DFT results

Sr2MnWO6 (space group No. 14), (100) plane strained biaxially by +2.4%, remaining dimensions unchanged
functional: PBEsol0
remark: not the ground state
calculated band gap: 3.59 eV

B1 lead monotelluride
functional: r²SCAN+rVV10
calculated band gap: 1.02 eV
measured: band gap = 0.19 eV (rock salt, 4 K, earlier experiment)

Ti2ON2 (space group P1)
functional: HSE06 hybrid DFT
calculated band gap: 2.02 eV

Pb2Lu5Ta17O54 (space group No. 1)
functional: r²SCANh
calculated band gap: 2.30 eV

MgNbCo4Ga2 (space group P4/mmm)
functional: LAK
calculated band gap: 0.00 eV

La3Si2O (space group No. 15)
functional: HSE06 hybrid DFT
calculated band gap: 0.00 eV

Co3Sn2S2 (space group No. 166), -1.5% equibiaxial strain in (10-10)
functional: GGA-PBEsol
calculated band gap: 0.00 eV
measured: unstrained Co3Sn2S2 (R-3m): band gap = 0 eV (a metal, no gap)

Ca2AlGeAs (space group P21/m), (010) surface, 8.5 Å film
functional: HSEsol
calculated band gap: 0.83 eV

C9H11AlN2 (space group No. 12)
functional: r²SCAN+rVV10
calculated band gap: 3.08 eV

Li4GeC4 (space group P21/m)
functional: GGA-PBEsol
calculated band gap: 0.00 eV

Hg3ZnS4 (space group P3121)
functional: HSE06 hybrid DFT
calculated band gap: 1.37 eV

Fr2CuO2 (space group I4/mmm)
functional: HSE06 hybrid DFT
calculated band gap: 0.00 eV

Rb2AsCl5 (space group I4mm)
functional: HSE06 hybrid DFT
calculated band gap: 4.10 eV

La6AsP2Te3 (space group No. 12)
functional: r²SCAN+rVV10
calculated band gap: 0.00 eV

Co3Ir (space group No. 194)
functional: HSE06 hybrid DFT
calculated band gap: 0.00 eV

RbCdSb (space group P63/mmc)
functional: HSE06 hybrid DFT
calculated band gap: 0.75 eV